SrRu2As2 (I4/mmm): calculated and measured properties

Lattice constant c. Calculations give 11.36 Å with DFT-PBE, 11.43 Å with DFT (r2SCAN) and 10.98 Å with DFT-PBEsol. In the lab it is 11.184 Å (ThCr2Si2-type tetragonal, powder XRD).

Debye temperature. Calculations give 276 K with PBE, from the elastic constants, 309.4 K with DFT-PBEsol and 295 K with DFT (r2SCAN). In the lab it is 271 K (ThCr2Si2-type tetragonal, ceramic, calorimetric, low-temperature heat capacity).

Lattice constant a. Calculations give 4.207 Å with DFT-PBE, 4.165 Å with DFT-PBEsol and 4.168 Å with DFT (r2SCAN). Experiment gives 4.171 Å (ThCr2Si2-type tetragonal, powder XRD).

Band gap. Calculations give 0.00 eV with TPSS, 0.00 eV with rev-vdW-DF2, 0.00 eV with r2SCAN+rVV10, 0.00 eV with PBEsol+DMFT, 0.00 eV with DFT (LDA), 0.00 eV with r2SCAN+SOC, 0.00 eV with WC, 0.00 eV with DFT-PBEsol, 0.00 eV with hybrid DFT (HSE06), 0.00 eV with DFT-PBE, 0.00 eV with optB88-vdW, 0.00 eV with HSEsol, 0.00 eV with SCAN and 0.00 eV with DFT (r2SCAN). Experiment gives 0 eV (a metal, no gap).

Heat capacity at 300 K. Calculations give 120.2 J/(K mol SrRu2As2) with DFT-PBEsol. In the lab it is 120 J/(mol K) (heat capacity, polycrystal, 295 K, PPMS calorimetry).